Compound, Space group, Functional, Result, measured
Zr2NbRu3 intermetallic, #65, r2SCAN, convex hull distance ΔE_hull 38 meV atom⁻¹; atomization energy per atom 6.66 eV per atom; total DOS at the Fermi energy 0.61 per eV per atom; bare Sommerfeld coefficient 8.64 mJ/(mol K²); calculated density 9.56 g/cm3, -
ScAu intermetallic, #63, r2SCAN, convex hull distance ΔE_hull 0.0 meV atom⁻¹; atomization energy per atom 4.59 eV per atom; total DOS at the Fermi energy 0.82 per eV per atom; bare Sommerfeld coefficient 3.86 mJ/(mol K²); calculated density 10.06 g/cm3; DFT+SOC formation energy -0.908 eV per atom, ScAu (Pm-3m): formation enthalpy = -152 kJ/mol
scandium selenide (Sc3Se4), #12, r2SCAN, convex hull distance ΔE_hull 0.0 meV atom⁻¹; atomization energy per atom 5.14 eV per atom; total DOS at the Fermi energy 0.34 per eV per atom; bare Sommerfeld coefficient 5.60 mJ/(mol K²); calculated density 4.66 g/cm3, -
MoRh2Cu intermetallic, #59, r2SCAN, convex hull distance ΔE_hull 43 meV atom⁻¹; atomization energy per atom 5.25 eV per atom; total DOS at the Fermi energy 0.46 per eV per atom; bare Sommerfeld coefficient 4.28 mJ/(mol K²); calculated density 11.17 g/cm3, -
Y2AlSnC, P4/mmm, r2SCAN, convex hull distance ΔE_hull 118 meV atom⁻¹; atomization energy per atom 5.11 eV per atom; total DOS at the Fermi energy 0.49 per eV per atom; bare Sommerfeld coefficient 5.75 mJ/(mol K²); calculated density 5.49 g/cm3; DFT+SOC formation energy -0.571 eV per atom, -
MoCo2Zn intermetallic, #225, r2SCAN, convex hull distance ΔE_hull 70 meV atom⁻¹; atomization energy per atom 4.10 eV per atom; total DOS at the Fermi energy 0.26 per eV per atom; bare Sommerfeld coefficient 2.44 mJ/(mol K²); calculated density 9.40 g/cm3, -
Ca3Ag2Ga4 intermetallic, #12, r2SCAN, convex hull distance ΔE_hull 22 meV atom⁻¹; atomization energy per atom 3.08 eV per atom; total DOS at the Fermi energy 0.38 per eV per atom; bare Sommerfeld coefficient 8.10 mJ/(mol K²); calculated density 5.22 g/cm3, -
barium zinc germanide (Ba2ZnGe2), #12, r2SCAN, convex hull distance ΔE_hull 75 meV atom⁻¹; atomization energy per atom 3.23 eV per atom; total DOS at the Fermi energy 0.43 per eV per atom; bare Sommerfeld coefficient 5.00 mJ/(mol K²); calculated density 5.43 g/cm3, -
InBi intermetallic, #71, r2SCAN+rVV10, convex hull distance ΔE_hull 35 meV atom⁻¹; atomization energy per atom 2.60 eV per atom; total DOS at the Fermi energy 0.41 per eV per atom; bare Sommerfeld coefficient 1.94 mJ/(mol K²); calculated density 9.17 g/cm3; DFT+SOC formation energy -0.007 eV per atom, -
Hf3Ru2, P4/mmm, r2SCAN, convex hull distance ΔE_hull 24 meV atom⁻¹; atomization energy per atom 7.00 eV per atom; total DOS at the Fermi energy 0.47 per eV per atom; bare Sommerfeld coefficient 5.50 mJ/(mol K²); calculated density 13.7 g/cm3; DFT+SOC formation energy -0.676 eV per atom, -
Sc4RhCu2In intermetallic, #166, r2SCAN, convex hull distance ΔE_hull 32 meV atom⁻¹; atomization energy per atom 4.49 eV per atom; total DOS at the Fermi energy 0.60 per eV per atom; bare Sommerfeld coefficient 11.36 mJ/(mol K²); calculated density 5.96 g/cm3, -
FeCo3 intermetallic, #10, r2SCAN, convex hull distance ΔE_hull 23 meV atom⁻¹; atomization energy per atom 4.80 eV per atom; total DOS at the Fermi energy 0.75 per eV per atom; bare Sommerfeld coefficient 7.08 mJ/(mol K²); calculated density 8.63 g/cm3, -
CuAg4Ga4 intermetallic, #139, r2SCAN, convex hull distance ΔE_hull 107 meV atom⁻¹; atomization energy per atom 2.90 eV per atom; total DOS at the Fermi energy 0.28 per eV per atom; bare Sommerfeld coefficient 6.03 mJ/(mol K²); calculated density 8.78 g/cm3, -
lanthanum magnesium silicide (La6MgSi2), #71, r2SCAN, convex hull distance ΔE_hull 27 meV atom⁻¹; atomization energy per atom 4.25 eV per atom; total DOS at the Fermi energy 0.81 per eV per atom; bare Sommerfeld coefficient 17.19 mJ/(mol K²); calculated density 5.25 g/cm3, -
scandium cobalt phosphide (Sc3CoP2), #62, r2SCAN, convex hull distance ΔE_hull 0.0 meV atom⁻¹; atomization energy per atom 5.16 eV per atom; total DOS at the Fermi energy 0.39 per eV per atom; bare Sommerfeld coefficient 5.46 mJ/(mol K²); calculated density 4.23 g/cm3, -
Nb7Te6, P-1, r2SCAN, convex hull distance ΔE_hull 1 meV atom⁻¹; atomization energy per atom 4.99 eV per atom; total DOS at the Fermi energy 0.44 per eV per atom; bare Sommerfeld coefficient 13.4 mJ/(mol K²); calculated density 7.59 g/cm3; DFT+SOC formation energy -0.470 eV per atom, -